TaMoN2 (P-6m2)
functional: PBEsol
min. optical phonon freq. at Γ (imag. as negative): 156.8 cm⁻¹
electron MFP at 300 K: 3.162 nm

YScInN3 (P3m1)
functional: PBEsol
Voigt–Reuss–Hill shear modulus: 105.1 GPa
Hill-averaged Young's modulus: 265.1 GPa
elastic tensor component C11: 353.7 GPa
elastic tensor component C12: 112.4 GPa
elastic tensor component C13: 97.59 GPa

NaLi2AuO2 (Pnnm)
functional: r²SCANh
V/N: 12.1 Å^3/atom

BaZnSe2 (Cmc2_1)
functional: r2SCAN
net magnetization: 0.00 Bohr magnetons per atom

Rb2LuYO4 (Pmma)
functional: r2SCAN
V/N: 16.6 Å^3/atom

zinc-blende ZnSe (F-43m), +2.4% equibiaxial strain in (001)
functional: Stillinger-Weber (force field)
V/N: 23.3 Å^3/atom
measured: unstrained ZnSe (F-43m): volume = 22.55 Å³/atom (diffraction)

MgV4O5 (I4/m)
functional: r2SCAN
crystallographic density Dx: 5.25 g/cc
E_coh: 5.82 eV per atom

SrBi2O(BO3)2 (P6_3)
functional: r²SCAN, on the structure from r²SCAN, of the electrons alone, at long wavelengths
refractive index n (r2SCAN): 2.069
optical birefringence from the r2SCAN functional: 0.188

ZnGeN2 (P-4m2)
functional: r2SCAN
crystallographic density Dx: 6.11 g/cc
energy relative to competing phases: 50 meV atom⁻¹
E_coh: 4.02 eV per atom

ZrSSe (P3m1), 2D form, 4 monolayers
functional: PBE+D3(BJ)
cleavage energy Ecl: 0.46 J m-2

HgBe2S3 (P3m1)
functional: LDA
calculated smallest valence-to-conduction band gap at the same k-point: 1.111 eV

cubic InP (F-43m), uniaxially strained by -1.5% along [001]
functional: rev-vdW-DF2
total energy per atom referenced to zero strain: 0.953 meV atom⁻¹
uniaxial stress (+ tensile, − compressive): -0.758 GPa